First-principles data

crystal	symmetry	case	method	remark	ΔEf [eV atom⁻¹]	measured
YbIrAs	P6̄2m, no. 189	nonmagnetic calculation	DFT-r2SCAN	-	-1.00	-
Mg₃Si₆P₈	P4₃32, no. 212	-	r²SCAN+rVV10	-	-0.40	-
CdGeO3 perovskite	Pnma	-	DFT-r2SCAN	-	-1.56	-
antimony(V) oxide	Ima2, no. 46	-	DFT-r2SCAN	-	-1.24	Sb2O5 (C2/c): formation enthalpy = -1.439 eV/atom (298 K)
AgZnP	F-43m	-	DFT-r2SCAN	-	0.01	-
Sn₂Ge₂SeSTe₂	Pm, no. 6	2/2 superlattice	rev-vdW-DF2	-	-0.24	-
CsScF₃	P6₃/mmc, no. 194	-	r²SCAN+rVV10	-	-3.36	-
TaRhRu₂	P4/mmm, no. 123	-	DFT-r2SCAN	-	-0.36	-
La₄H₉	I4/mmm, no. 139	-	r²SCAN+rVV10	-	-0.75	-
LiBeAlF6	P1	-	DFT-r2SCAN	-	-3.51	-
potassium metaphosphate	R3m, no. 160	-	DFT-r2SCAN	-	-2.39	KPO3 (monoclinic, P21/c): formation enthalpy = -1246 kJ/mol, or -2.583 eV/atom
MnFeF6	C2	-	r²SCAN+U	-	-2.70	-
BeNiS₂	P4₂/mmc, no. 131	-	r²SCAN+rVV10	-	-0.79	-
BeICl	Pna2₁, no. 33	-	r²SCAN+rVV10	-	-1.13	-
Y₂Sc₃Al₂N₇	R3m, no. 160	-	DFT-PBE	doubtful: it includes the strain energy of another functional's geometry	-1.57	-
calcium orthotellurate	R3, no. 146	-	DFT-r2SCAN	-	-2.59	-
Ba₂NiRhF	R3m, no. 160	-	r²SCAN+rVV10	-	-1.27	-
M'-yttrium tantalate	P2/c, no. 13	-	DFT-r2SCAN	-	-3.57	formation enthalpy = -2067 kJ/mol (M' monoclinic, powder, 298 K, oxide melt solution calorimetry with literature oxide enthalpies)
In4Ge5Se4Br2	R-3m	-	DFT-r2SCAN	-	-0.47	-
LaInBr4	Pmc21	-	optB86b-vdW	-	-1.57	-
TiCuAl2	P-6m2	-	DFT-r2SCAN	-	-0.26	-
β-cristobalite-type germania	I4̄2d, no. 122	-	DFT-PBE	doubtful: it includes the strain energy of another functional's geometry	-1.60	GeO2 (phase not stated): formation enthalpy = -580 kJ/mol (298 K)
AlVO₃	R32, no. 155	-	DFT-PBE	-	-2.56	-
TiMoCu₂	Pmmm, no. 47	-	DFT-PBEsol	-	0.07	-
FeCoB	Fmmm, no. 69	-	DFT-PBEsol	-	-0.34	-
CsNaPd₄Si₄	Amm2, no. 38	-	DFT-r2SCAN	-	-0.48	-
Ca₄S₃O	Pm3̄m, no. 221	-	revPBE+D3(BJ)	-	-2.42	-
RbBaCl₃	R3̄, no. 148	-	DFT-r2SCAN	-	-2.60	-
LaCuGa	P6̄m2, no. 187	-	DFT-r2SCAN	-	-0.48	-
PdVF₆	P1̄, no. 2	-	r²SCAN+U	-	-2.42	-
LuCd2NbO6	R3	-	r²SCANh	-	-2.52	-
KSnO₂F	Pmma, no. 51	-	DFT-r2SCAN	-	-2.16	-